First-principles data

Experiment gives unstrained C16H24Cl2N2O4 (P-1) a volume of 8.71 Å³/atom (100 K, diffraction). Within rVV10, C16H24Cl2N2O4 (P-1, No. 2) (-2% (001) biaxial strain) is found to have a V/N of 8 Å³/atom.